HSE06 with spin–orbit coupling run on Na2CaP4O12 [P4/nbm], electrons in the conduction band finished: maximum PF/τ at 300 K = 3.0 ×10¹⁰ W/(m K² s), maximum PF/τ at 600 K = 8.2 ×10¹⁰ W/(m K² s), maximum PF/τ at 900 K = 16 ×10¹⁰ W/(m K² s)
r2SCAN run on Ca6Pd2N [P21/c] finished: net magnetization = 0.03 Bohr magnetons per atom
r2SCAN+rVV10 run on NiV2S5 [Cmcm] finished: log-log slope of magnetic moment versus volume = 10.8, bulk modulus of elasticity = 35.1 GPa
r2SCAN with HSE06 band edges run on Lu5GaS9 [P-1], Mn on Ga's site finished: number of unpaired spins in charge state +1 = 3, number of unpaired spins in charge state 0 = 4, number of unpaired spins in charge state -1 = 5
r2SCAN with spin–orbit coupling run on LiGeBO4 [I-4], electrons in the conduction band finished: thermopower at 900 K for a doping level of 1e+18 cm⁻³ = -569 μV/K, thermopower at 900 K for a doping level of 1e+19 cm⁻³ = -372 μV/K, thermopower at 900 K for a doping level of 1e+20 cm⁻³ = -186 μV/K
r2SCAN+D3(BJ) run on Sr2Ag [Pnnm] finished: electronic density of states near the Fermi level (within about 0.2 eV) = 0.688 states/eV per atom
r2SCAN+rVV10 run on Ca2GaBiAs [P21/m] finished: unscreened plasma energy of the conduction electrons = 2.21 eV, smallest principal value of unscreened ħω_p = 1.42 eV, lowest volume plasmon energy Ep = 12.97 eV, solar absorptance αs (opaque) = 63 %, light transmittance τv of a 10 nm layer = 40 %, bandwidth of hyperbolic dispersion = 0.08 eV
r2SCAN run on α-Zn3V2O8, at 300 K finished: 100 × F_cubic/F_harmonic at classical thermal displacements = 15, percentage contribution of four-phonon processes to the scattering of heat-carrying phonons = 9, percentage of lattice thermal conductivity from wave-like tunnelling = 17
GW (G0W0@PBE) run on HfSnO4 [P-4m2] finished: calculated band gap = 3.17 eV
RPA@r2SCAN run on Nb2MoIr [P4/mmm] finished: E_f = -0.30 eV atom⁻¹
r2SCAN run on MgHgS2 [R3m] (remark: signs depend on the cell's orientation) finished: second-order non-linear optical coefficient d22 = 29.0 pm/V, second-order non-linear optical coefficient d33 = -21.5 pm/V, second-order non-linear optical coefficient d31 = 3.48 pm/V
HSE06 with spin–orbit coupling run on tetragonal Ag2CdI4 [I-42m], p-type carriers finished: thermopower at 900 K for a doping level of 1e+18 cm⁻³ = 683 μV/K, thermopower at 900 K for a doping level of 1e+19 cm⁻³ = 485 μV/K, thermopower at 900 K for a doping level of 1e+20 cm⁻³ = 291 μV/K, thermopower at 900 K for a doping level of 1e+21 cm⁻³ = 120 μV/K
r2SCAN run on Sr2MgAu4Ga3 [P-4m2] finished: Fermi-level DOS projected onto Sr 4d orbitals (per eV per Sr atom) = 0.65, Fermi-level DOS projected onto Au 5d orbitals (per eV per Au atom) = 0.11, Fermi-level DOS projected onto Ga 4s orbitals (per eV per Ga atom) = 0.058, Fermi-level DOS projected onto Ga 4p orbitals (per eV per Ga atom) = 0.80
r2SCAN+rVV10 run on Sn2(PO4)F [P-1] finished: calculated minimum direct band gap = 3.26 eV
r2SCAN run on L10 NiCu finished: mean Ni on-site force constant = 139 N/m, mean Cu on-site force constant = 151 N/m
r2SCAN+rVV10 run on YInSe2 [R3m] finished: modulus of rigidity (G) = 20.7 GPa, Young's modulus E = 53.2 GPa, ν = 0.29, ρ = 5.32 g/cm3, bulk modulus of elasticity = 41.2 GPa, A^U = 0.18
r2SCAN run on TaZnAl [Amm2] finished: average partial charge on tantalum by Bader partitioning = 0.36 e, average partial charge on zinc by Bader partitioning = -0.92 e
r2SCAN+rVV10 run on PdSiSe3 [C2/m], +2% uniaxial strain along [100], other dimensions held finished: electron band mass = 0.39 m_e
r2SCAN run on La4Ni2Zn3 [C2/m] finished: bandwidth of hyperbolic dispersion = 0.00 eV, mean ε2 over 800–2500 nm (interband only, no Drude term) = 46
EV93 run on Sr2BiSbO6 [R-3], at 8 GPa finished: average ε∞ = 4.646, polarization-averaged long-wavelength refractive index = 2.155, optical birefringence (extraordinary minus ordinary) = -0.094
HSE06 with spin–orbit coupling run on In0.875Al0.125P/In0.875Ga0.125P on InP(001) finished: conduction band offset of the second layer with respect to the first layer = -0.163 eV, valence band offset of the first layer with respect to the second layer = -0.064 eV, calculated bandgap of the first layer = 1.573 eV, calculated bandgap of the second layer = 1.345 eV
r2SCAN run on CaAg4ZnIn2 [R-3m] finished: Zn NQCC (absolute value) = 0.766 MHz, highest zero-field quadrupole resonance frequency of the Zn nuclei = 0.230 MHz, Vzz(In) = 7.56 ×10²¹ V/m², quadrupole asymmetry parameter for indium = 0.00, In NQCC (absolute value) = 141 MHz, highest zero-field quadrupole resonance frequency of the In nuclei = 23.5 MHz
r2SCAN with HSE06 band edges run on Be2GeSiP4 [I-4], H_i defect, in the growth that favours it most finished: midgap formation energy = 1.82 eV
r2SCAN run on BiZnF5 [C2/c] (remark: has imaginary modes; without LO-TO splitting) finished: highest optical phonon frequency at Γ = 519 cm-1
r2SCAN+rVV10 run on CaY2Po4 [P2/m] finished: bulk modulus B0 = 34 GPa
HSE06+D3 run on roquesite (CuInS2) finished: lattice constant a = 5.467 angstrom, length of lattice vector c = 11.046 angstrom; vs measured: a = 5.527, c = 11.149 Å (powder X-ray diffraction)
optB86b-vdW+U run on PbMn2Br6 [C2/m], isolated sheet, 2 layers finished: maximum site-projected spin moment = 4.605 Bohr magnetons
r2SCAN+U run on Ag3FePd3O8 [C2/m] finished: Fe–O nearest-neighbor distance = 2.02 angstrom, Pd–O nearest-neighbor distance = 2.02 angstrom, Ag–O nearest-neighbor distance = 2.03 angstrom
r2SCAN run on In6Al3GaP10 [Pm] finished: V/N = 23.5 A^3/atom
r2SCAN+rVV10 run on film of orthorhombic tungsten diphosphide (010) on fcc copper(111), fit 3 finished: work of separation = 2.29 J/m², shortest interatomic distance across the interface = 2.16 angstrom, work function of the film minus that of the substrate = -0.0187 eV
r2SCAN run on α-Ta3P finished: V/N = 16.2 A^3/atom; vs measured: volume 16.15 Å³/atom (diffraction)
r2SCAN+rVV10 shifted to the HSE06 gap run on ScPuBr5 [P21/m] finished: calculated onset–gap separation (E_onset − E_gap) = 0.01 eV, direct absorption onset at α = 10 μm⁻¹ = 0.49 eV, absorption coefficient at 589 nm from direct transitions = 3.3 per μm, η_max of an ideal 0.5 μm thick solar cell (direct transitions only) = 9.6 %